{"compound": "In2S3", "space_group": "P-3m1", "method": "optB86b-vdW", "volume [Å³ per atom]": 24.5, "observed": "In2S3 (R-3c): volume = 21.83 Å³/atom (diffraction)"}
{"compound": "TaN", "space_group": "P-3m1", "system": "neutral H interstitial, 36-atom cell, N-rich", "method": "PET-OMAD-S (machine-learned potential)", "formation energy [eV]": 1.33}
{"compound": "Ca1 Pd2 Sn2", "space_group": "P4̄m2, tetragonal", "system": "wavelength: 633, thickness: 10", "method": "GGA-PBEsol", "least plasma energy over polarisations [eV]": 3.89, "reflectance at 633 nm [%]": 72, "plasmonic quality −ε1/ε2 at 633 nm": 1.37, "lightness L*": 84, "redness a*": -3, "yellowness b*": 26}
{"compound": "Cr1 Fe4 Si2 Ti1", "space_group": "I4₁/amd, tetragonal", "method": "GGA-PBE", "volume [Å³ per atom]": 11.2}
{"compound": "tetragonal thallium indium selenide", "space_group": "I4/mcm, tetragonal", "method": "r2SCAN+rVV10", "net magnetic moment [μB per atom]": 0.00}
{"compound": "As1 Br1 Ga2 Se1", "space_group": "Cmc2₁, orthorhombic", "method": "rev-vdW-DF2", "formation energy [eV per atom]": -0.53}
{"compound": "Al4 Ho1 Pr1", "space_group": "P6/mmm, hexagonal", "method": "r²SCAN", "formation energy [eV per atom]": -0.53}
{"compound": "ordered Hf₀.₅Ti₀.₅N", "space_group": "R3̄m, rhombohedral", "method": "LDA", "depth of absorption at 30.4 nm by TDDFT [nm]": 5.7, "depth of absorption at 58.4 nm by TDDFT [nm]": 6.1, "reflectance at 30.4 nm by TDDFT [%]": 4.19, "reflectance at 58.4 nm by TDDFT [%]": 23.5}
{"compound": "Al2 Ca1 P2", "space_group": "P6₃/mmc, hexagonal", "method": "r²SCAN", "electronic permittivity by r2SCAN": 9.15}
{"compound": "zinc-blende CdSe", "space_group": "F-43m", "method": "WC", "remark": "doubtful: it includes the strain energy of another functional's geometry", "energy relative to the wurtzite structure [meV/atom]": -0.46}
{"compound": "Ba2 Cd1 H6", "space_group": "Fm3̄m, cubic", "method": "r²SCAN", "density [g/cm³]": 4.78, "energy above competing phases [meV/atom]": 44, "cohesive energy [eV/atom]": 2.51}
{"compound": "copper(I) tetracyanoborate", "space_group": "P4̄3m, cubic", "method": "r²SCAN", "volume [Å³ per atom]": 15.6}
{"compound": "Fe2 Ge1 Si1 Th1", "space_group": "I4mm, tetragonal", "method": "r²SCAN", "largest atomic moment [μB]": 2.46, "magnetisation [T]": 0.00, "size of the spin polarisation at Fermi level [%]": 0.0, "lead of parallel spins over the best other order [meV per magnetic atom]": -28.2}
{"compound": "zinc aluminum sulfide", "space_group": "P2₁, monoclinic", "system": "substitutional phosphorus impurity at the sulfur site (P_S)", "method": "the study of a defect in HSE06 (on r2SCAN's structures)", "defect's donor level by HSE06, below the conduction-band bottom [eV]": 3.78, "defect's acceptor level by HSE06, above the valence-band top [eV]": 0.52, "defect's deepest level by HSE06, from the nearer band edge [eV]": 0.52}
{"compound": "Ce1 Pt1 Sn1", "space_group": "Cmc2₁, orthorhombic", "method": "r²SCAN", "largest atomic moment [μB]": 0.99, "size of the spin polarisation at Fermi level [%]": 0.0, "observed": "Ce1 Pt1 Sn1 (Pnma): ordered moment = 0.84 μB (single crystal, for Ce, 2 K, neutron diffraction)"}
{"compound": "Au4 Ge4 La3", "space_group": "Immm, orthorhombic", "method": "r²SCAN", "net magnetic moment [μB per atom]": 0.00}